Simulation summary

Formula & Space group & Case & Functional & Remark & Result & experimental value \\
\hline
Mg₃NiGa₃ & C2/m, no. 12 & - & DFT-r2SCAN & - & reflectivity at 450 nm 61 %; reflectivity at 550 nm 52 %; reflectivity at 633 nm 60 %; reflectivity at 650 nm 62 % & - \\
LaFI₂ & - & nanosheet, bilayer, parallel stacking, I over La & vdW-DF-cx & - & E_vac − E_VBM 6.50 eV & - \\
KPuSn₂Cl₈ & P1̄, no. 2 & - & r²SCAN+U & - & mean energy of the filled tin 5s states measured from the valence band edge -4.60 eV; Sn 5p orbital occupancy per atom 1.3; Cl 3p orbital occupancy per atom 5.5; mean energy of the filled chlorine 3p states measured from the valence band edge -2.54 eV & - \\
amorphous Si85C15 at 2.435 g/cm³ & - & - & r²SCAN+rVV10 & a learned potential made the glass & Young's modulus 136.970 GPa; average bond length d_avg 2.234 angstrom; ΔE_form 0.247 eV/atom; scalar pressure -1.462 GPa & - \\
Hf5Te4 & I4/m & -0.5% biaxial strain in the (001) plane & BLYP & - & near-Fermi-level density of states (DOS, window half-width ≈ 0.2 eV) 0.551 states/eV per atom & - \\
Sc₄Pt₂Ag₃ & P3̄m1, no. 164 & - & DFT-r2SCAN & - & wavelength at the reflectance minimum 420 nm; reflectivity at the bottom of the spectral dip 32 % & - \\
K₂Li₁₃CuSi₄O₁₆ & C2/m, no. 12 & - & DFT-r2SCAN & - & formation enthalpy -2.43 eV/atom & - \\
1T-NbTe₂ & - & pressurized to 0.5 GPa & rVV10 & - & min. optical phonon freq. at Γ (imag. as negative) 104.4 cm^-1 & - \\
Janus SnSeS & - & hole transport & HSE06+SOC & - & S (600 K, doping 1e+18 cm⁻³) 679 μV/K; S (600 K, doping 1e+19 cm⁻³) 482 μV/K; S (600 K, doping 1e+20 cm⁻³) 292 μV/K; S (600 K, doping 1e+21 cm⁻³) 134 μV/K & - \\
SnSiC & P3̄m1, no. 164 & uniaxial [11̄00] strain of +3%, laterally clamped & DFT-HSE06 & - & min. optical phonon freq. at Γ (imag. as negative) 77.65 cm^-1 & - \\
CaPd₂As₂ & I4/mmm, no. 139 & - & DFT-r2SCAN & - & ħω_max 31 meV & - \\
NaAg₃TiSe₄ & P4̄3m, no. 215 & - & r²SCAN0 & - & calculated widest gap in the density of states around EF 3.074 eV; calculated energy gap between occupied and unoccupied states 3.074 eV & - \\
AgBiS₂ & R3̄m, no. 166 & - & HSE06+SOC & - & Seebeck coefficient at zero doping and 600 K with 1/τ(E) ∝ DOS(E) -364 μV/K; Seebeck coefficient at zero doping and 900 K with 1/τ(E) ∝ DOS(E) -244 μV/K & - \\
film of Ni₂In₃(011̄1) [P3̄m1] on Ca₄Bi₂O(001) [I4/mmm] & - & - & r²SCAN+rVV10 & - & minimum distance across the interface d_min 2.81 angstrom; potential step due to the interface dipole 0.808 eV & - \\
K2PdPoSe & Imm2 & - & HSE06 with spin-orbit coupling & - & HSE06 spin-splitting energy ΔE at the CBM 226 meV; valley splitting energy at the top of the valence band with the HSE06 hybrid functional 0.000 meV; difference between the minimum direct gap and the fundamental gap (HSE06+SOC) 1.12 eV & - \\
ZnCrAsO6 & P42nm & - & r²SCAN+U & - & local magnetic moment on Cr 1.24 Bohr magnetons & - \\
ScNi₆Si₄ & P6̄m2, no. 187 & - & DFT-r2SCAN & - & average volume of scandium atoms by Bader partitioning 10.5 Å^3; average volume of nickel atoms by Bader partitioning 12.2 Å^3; average volume of silicon atoms by Bader partitioning 12.2 Å^3 & - \\
Mg₃VO₄ & Cmmm, no. 65 & - & r²SCAN+U & - & one-dimensional r.m.s. amplitude of vibration of magnesium atoms at 0 K 0.047 angstrom; one-dimensional r.m.s. amplitude of vibration of vanadium atoms at 0 K 0.037 angstrom; one-dimensional r.m.s. amplitude of vibration of oxygen atoms at 0 K 0.051 angstrom & - \\
Sr₂MgPt₂Al & Ibam, no. 72 & - & DFT-r2SCAN & - & formation enthalpy -0.87 eV/atom & - \\
Sr3MgIrO6 & R-3c & at 300 K & DFT-r2SCAN & - & third-order force as a percentage of the second-order force for classical thermal displacements 15; 4ph percentage of the scattering rate of heat-carrying modes 4; percentage of lattice thermal conductivity from wave-like tunnelling 12 & - \\
Sr₃Se₂S (101̄1) surface & P3̄m1, no. 164 & top layer a half layer of Sr, then Se, Sr and S, from the bulk band edges & r²SCAN+rVV10 & - & E_vac − E_VBM 4.39 eV & - \\
CaTi₂Ir₂ & I4/mmm, no. 139 & - & DFT-r2SCAN & - & ε1 at 633 nm 3.3; imaginary relative permittivity (2nk) at 633 nm 14 & - \\
TiFe₅Al₄ & P4/mmm, no. 123 & - & r²SCAN+SOC & - & magnetic anisotropy energy density 0.85 MJ/m³; magnetic anisotropy energy (MAE) 0.22 meV per magnetic atom & - \\
Cr₃C₂ & Cmcm, no. 63 & - & DFT-r2SCAN & - & shear modulus 150 GPa; Young's modulus 371 GPa; transverse contraction ratio 0.24; crystal density 6.54 g/cm3; modulus of hydrostatic compression 236 GPa; universal anisotropy 0.18 & Cr3C2 (Pnma): shear modulus 182 GPa (polycrystal, ultrasonic interferometry), Young's modulus 372.65 GPa (293 K), bulk modulus 319 GPa (polycrystal, ultrasonic interferometry); Cr3C2 (orthorhombic, Pnma): Poisson's ratio 0.22, density 6.68 g/cm³ (theoretical density) \\